Simulation summary

compound  space group  theory  volume [Å³/atom]  expt.
LaYTl2Te4  P2/m  DFT-PBEsol  34.5  -
Sr2GeO4  Ama2  DFT-r2SCAN  15.5  -
MgPtSi  F-43m  DFT-r2SCAN  17.4  -
PtZn  Pmmn  DFT (LDA)  13.8  PtZn (P4/mmm): volume 14.40 Å³/atom (diffraction)